Calculated properties

DFT (r2SCAN) gives Ga5Ge7H41K12 (001) (Pm) a surface energy per unit area of 0.13 J m-2.
DFT (r2SCAN) predicts that Bi4La2O9 (C2) has a stiffness matrix element C44 of 24.8 GPa, a stiffness matrix element C55 of 36.8 GPa, a stiffness matrix element C66 of 29.5 GPa, a stiffness matrix element C15 of -14.2 GPa, a stiffness matrix element C25 of -7.3 GPa and a stiffness matrix element C35 of -21.3 GPa.
r2SCAN+rVV10 predicts that I2S2Zr (P-1) has an average volume per atom of 30.9 A^3/atom.
DFT-LDA gives Al2Br6Pb (R3) an average volume per atom of 30.9 A^3/atom.
DFT (r2SCAN) gives Ag2BaS3SeSi (P1) a phonon cut-off frequency ν_max of 534 1/cm, an ω_LO,max at Γ of 534 1/cm, an average phonon frequency of 180 1/cm, a first-moment Debye temperature of 346 K, a widest phononic band gap of 98 1/cm and a zero-point vibrational energy of 33.6 meV atom⁻¹.
r2SCAN+rVV10 predicts that C20H22O6 (C2) has an avg. Bader vol. (C) of 9.2 Å3, an avg. Bader vol. (H) of 5.8 Å3 and an avg. Bader vol. (O) of 14.4 Å3.
DFT (r2SCAN) predicts that AgAsO4Sr (Imma) has an EFG V_zz (As) of -9.13 ×10²¹ V/m², an EFG asymmetry parameter η at the As site of 0.68, a magnitude of C_Q(As) of 68.7 MHz and an As NQR frequency ν_NQR (highest line) of 36.9 MHz.
hybrid DFT (HSE06) gives Br9Cs3Na2Pu (P-3m1) a theoretical minimum direct band gap of 0.96 eV.
PBEsol, Reuss's bound at 300 K, on the crystal relaxed again in that predicts that szomolnokite (FeSO4·H2O) (C2/c) has a bulk elastic modulus of 46 GPa. When FeSO4·H2O (C2/c) is measured, the bulk modulus is 45.2 GPa (high-pressure XRD).
DFT (r2SCAN) predicts that Au3Ba7Rh (Cm) has an average volume per atom of 40.3 A^3/atom.
r2SCAN+U predicts that gamma-LiFeO2 (I41/amd) has an avg. Bader vol. (Li) of 2.9 Å3, an avg. Bader vol. (Fe) of 7.4 Å3 and an avg. Bader vol. (O) of 12.8 Å3.
hybrid DFT (HSE06) gives rubidium tetrabromozincate (I4/mmm) a lowest Γ-point phonon frequency excluding acoustic modes (imaginary reported as negative) of -36.59 1/cm.
r2SCAN+rVV10 predicts that the 119Sn nuclear gamma resonance (NGR) spectrum of Ba3P6Sn4 (P21/m) has an average isomer shift relative to CaSnO3 or SnO2 of 1.69 mm/s.
r2SCAN+rVV10 with HSE06 band edges gives InGaAs2 (100) [zincblende (110)] with a BaZrO3 (110) overlayer a valence-band edge of BaZrO3 above that of InGaAs2 of -3.36 eV and a conduction-band edge of BaZrO3 above that of InGaAs2 of 0.760 eV.
MACE-MPA-0 (machine-learned potential) predicts that O3Sc2Ti (P-3m1) has an average volume per atom of 10.9 A^3/atom.
r2SCAN+rVV10 predicts that Se8SrZr4 (R-3m) has a stiffness matrix element C11 of 109 GPa, a stiffness matrix element C12 of 25.2 GPa, a stiffness matrix element C13 of 18.5 GPa, a stiffness matrix element C33 of 42.3 GPa, a stiffness matrix element C44 of 19.9 GPa and a stiffness matrix element C14 of -8.8 GPa.